First-principles data

According to PET-OMAD, quasi-harmonic to first order, on a structure that the potential relaxed and DFT didn't, LiCu3Zn2 (space group P-3m1) has a MLIP-predicted CLTE at T = 300 K, averaged over the three axes of 22.2 ppm/K, an a-axis CTE at 300 K (MLIP) of 23.4 ppm/K, an α_b (300 K, MLIP) of 23.4 ppm/K and a linear thermal expansion coefficient α_c at 300 K calculated with a machine learning interatomic potential of 19.8 ppm/K.
At the optB86b-vdW level, CaSn2Cl6 (space group P3) shows an enthalpy of formation of -1.67 eV/atom.
According to r2SCAN+U, Li4Mn3F12 (space group R-3) has a largest site-resolved magnetic moment of 4.19 μB, a magnetic polarization J of 0.00 T and a min(E_non-FM) − E_FM of -1 meV per magnetic atom.
According to r2SCAN+rVV10, zinc telluride (space group F-43m, no. 216) has a minimum optical phonon frequency at q = 0 of 181 cm^-1 and a highest Γ-point phonon frequency including LO–TO splitting of 207 cm^-1.
At the PBEsol level, wurtzite cadmium selenide (space group P63mc, no. 186) shows a lowest optical phonon frequency at Γ (imaginary shown as negative) of 32.74 cm^-1, a direction-averaged lattice contribution to the thermal conductivity at 300 K of 7.509 W/(m·K), a lattice thermal conductivity perpendicular to the c axis at 300 K of 7.183 W/(m·K), a lattice thermal conductivity κ_L along c at 300 K of 8.162 W/(m·K) and a directionally averaged lattice thermal conductivity at 300 K without isotope scattering of 7.720 W/(m·K). In experiments on it, the thermal conductivity is 9 W/(m K) (295 K), the thermal conductivity is 6.2 W/(m K) (hexagonal, point group 6mm, single crystal, in the basal plane, 293 K) and the thermal conductivity is 6.9 W/(m K) (hexagonal, single crystal, along c).
According to r2SCAN+D4, Si4H9Cl5 (space group P1, no. 1) has a crystallographic density D_x of 1.49 g/cm^3 and an energy above the lowest-energy combination of other phases of 92 meV atom⁻¹.
According to r²SCAN, Pa3Pt2Cd4 (space group P-62m, no. 189) has a crystallographic density D_x of 12.44 g/cm^3, a cohesive energy per atom of 4.26 eV/atom and a DOS at the Fermi level of 0.818 per eV per atom.
At the PET-OMat-S (machine-learned potential) level, CoCuSi2 (space group Pmc21) (remark: doubtful: it relaxed to a cell whose proportions differ from the given one's by over 8%) shows a compression modulus of 144 GPa.
At the r²SCAN level, Gd4PdSb4 (space group R3m, no. 160) shows an enthalpy of formation of -1.28 eV/atom.
According to r²SCAN, tI32-BaGe3 has a magnetic moment of 0.00 μB/atom.
According to LDA, Pb5HgS6 (space group P-6m2, no. 187) has a lowest optical phonon frequency at Γ (imaginary shown as negative) of 21.03 cm^-1.
According to r²SCAN, LiCa2OsH6 (space group Fm-3m, no. 225) has a crystallographic density D_x of 4.70 g/cm^3, an energy above the lowest-energy combination of other phases of 107 meV atom⁻¹, a cohesive energy per atom of 3.32 eV/atom and a DOS at the Fermi level of 0.26 per eV per atom.
At the HSE06 level, cesium strontium chloride (space group Cm, no. 8) shows a calculated bandgap energy of 6.46 eV.
According to r²SCAN, KAs (space group P212121, no. 19) has a cell volume per atom of 31.4 Å3/atom. As measured, it has a volume of 34.11 Å³/atom (diffraction).
According to r2SCAN+D4, Hg3(AsF6)2 (space group C2/m, no. 12) has a magnetic moment of 0.00 μB/atom.
At the r²SCAN level, ZrTiW2N4 (space group I-4m2, no. 119) (in the ZrTiNb2N4 lattice) shows a mean nearest-neighbour (NN) spacing of 2.179 Å and an average W-site bond length (6 nearest neighbors) of 2.205 Å.
At the PBEsol level, beta-quartz beryllium fluoride shows a cell volume per atom of 12.3 Å3/atom. In the lab, it shows a volume of 12.43 Å³/atom (diffraction).
At the r²SCAN level, a neutral N monovacancy (site 4 of 4) in Hf8N5 (space group P-4m2, no. 115) (in the nitrogen-rich limit, using a cell of 26 atoms) shows a formation energy E_f of 3.46 eV.
According to HSE06@PBE, BN (space group Fmm2) (-3% biaxial strain in the (010) plane) has a calculated bandgap energy of 4.80 eV. In experiments on unstrained BN (hexagonal, P63/mmc), the band gap is 6.4 eV (approximate).
According to r2SCAN+rVV10, Cs2K2ZnP2 (space group R-3m, no. 166) has an average sound velocity v_m of 1.80 km s⁻¹, a highest acoustic velocity v_max over all propagation directions of 3.68 km s⁻¹, a slowest speed of sound in any crystal direction of 1.37 km s⁻¹, a longitudinal acoustic impedance of the polycrystalline aggregate of 8.9 MRayl and a κ_min (Cahill, 300 K) of 0.31 W/(m·K).
At the HSE06 level, TlScO2 (space group R-3m, no. 166) shows a calculated smallest direct band-gap energy E_g,dir of 1.74 eV.
According to r2SCAN+U, VB3O6 (space group P-1, no. 2) has a largest site-resolved magnetic moment of 1.49 μB, a magnetic polarization J of 0.00 T and a min(E_non-FM) − E_FM of -101.6 meV per magnetic atom.
At the PET-OMAD-S (machine-learned potential) level, a Sb substitutional on Ge in ordered NiGe0.25Si0.75 (space group R3, no. 146) (site fraction 1/4) shows a substitutional energy of 1.53 eV.
At the HSE06 level, magnesium diselenite (space group Pbcn, no. 60) shows a cell volume per atom of 13.5 Å3/atom.